Calculated properties

Formula  Symmetry  System  Functional  Remark  Result  measured
As1 In3 Te4 Zn1  P1  substitutional copper on the zinc site (CuZn), 1 in 4  SG4  -  calculated widest DOS gap near the Fermi level E_F 0.550 eV; calculated highest occupied to lowest unoccupied eigenvalue gap 0.000 eV  -
As2 Ba1 O8 Pt1  C2/m  -  r²SCAN  -  incompressibility 65 GPa  -
Ni12 Y1  I4/mmm  -  r²SCAN  -  ρ 8.56 g cm⁻³  -
Cu1 Ga1 O1 S1  P21/c  substitutional iron on the copper site (FeCu)  r²SCAN with HSE06 band edges  -  zero-phonon energy for hole capture at a centre of charge 0 1.06 eV; Franck–Condon shift for hole capture at charge 0 0.19 eV; mean energy of the phonons coupled to hole capture by a centre of charge 0 37 meV; lower limit of the Huang-Rhys parameter for hole capture at q = 0 5.2; peak emission energy E_em for hole capture at charge 0 (if radiative) 0.87 eV  -
Ca2 Ge2 Rh1  P4/mbm  -  r²SCAN  -  resistivity × MFP, worst axis 30.2 ×10⁻¹⁶ Ω m²  -
Na3 S4 Ta1  I-42m  substitutional magnesium on the sodium site (MgNa) (site 1 of 2), 1 in 15  r²SCAN  -  total magnetization of the cell 0.999 Bohr magnetons; highest spin magnetic moment among all atomic sites 0.131 Bohr magnetons  -
Pr4Ga2O9  P21/c  F on O's site, site 4e at 0.42 0.0 0.11, in the growth that favours it most  r²SCAN with HSE06 band edges  further charges may be stable  E_form at the VBM (q = +1) -3.11 eV  -
Ac1 Cu1 Pb1 S3  P21/m  -  HSE06  -  calculated band gap E_g 2.3 eV  -
C24H12Cl4N4O2S8  P-1  at 6 GPa  r²SCAN+D3(BJ)  -  cell volume per atom 10 Å3/atom  C24H12Cl4N4O2S8 (P-1) at ambient pressure: volume 13.26 Å³/atom (293 K, diffraction)
Rh4 Sn1 Zn2 Zr1  P4/mmm  -  r²SCAN  -  resistivity × MFP, worst axis 35.7 ×10⁻¹⁶ Ω m²  -
Sb4 Sc1 Y3  Cmmm  -  r²SCAN+rVV10  -  plasma frequency ω_p 2.17 eV; rms Fermi velocity ⟨v_F²⟩^(1/2) 6.54 ×10⁵ m/s; bulk resistivity × electron mean free path 70.6 ×10⁻¹⁶ Ω m²; lowest plasma frequency ω_p 2.09 eV; plasma frequency along the direction where it is highest 2.32 eV; ρλ along the most favorable axis 63.1 ×10⁻¹⁶ Ω m²  -
Cs2 K1 Np1 O5  Immm  -  r²SCAN  -  cell volume per atom 21 Å3/atom  -
Ba1 Bi2 O6 Zr1  R-3  -  PBEsol  -  C33 107.1 GPa; C44 32.79 GPa; polycrystalline Poisson's ratio ν (Hill average) 0.291; longitudinal acoustic velocity (polycrystalline average) 3.908 km/s; S-wave velocity of the polycrystalline material 2.123 km/s; Debye temperature (elastic) 273.2 K  -
VRh  Cmmm  -  vdW-DF-cx  doubtful: it includes the strain energy of another functional's geometry  ΔE_f -0.4 eV per atom  -
Cs2 Ge2 Hg3 S8  P-1  -  r²SCAN+rVV10 shifted to the HSE06 gap  -  photon energy at which the direct absorption coefficient reaches 1 μm⁻¹ 3.27 eV; calculated excess of the optical onset over the energy gap 0.30 eV; photon energy at which the direct absorption coefficient reaches 10 μm⁻¹ 3.67 eV; direct absorption coefficient at 589 nm 0.00 per μm; theoretical maximum power conversion efficiency of a 0.5 μm thick solar cell from direct absorption 2.3 %  -
ordered In0.5Al0.5Sb  P-4m2  native antimony interstitial (Sb_i)  r²SCAN+rVV10 with HSE06 band edges  further charges may be stable  zero-phonon energy for hole capture at a centre of charge -1 0.66 eV; Franck–Condon shift for hole capture at charge -1 0.14 eV; mean energy of the phonons coupled to hole capture by a centre of charge -1 21 meV; lower limit of the Huang-Rhys parameter for hole capture at q = -1 6.6; crossing-point barrier for nonradiative multiphonon hole capture by the center in charge state -1 0.49 eV; peak emission energy E_em for hole capture at charge -1 (if radiative) 0.52 eV  -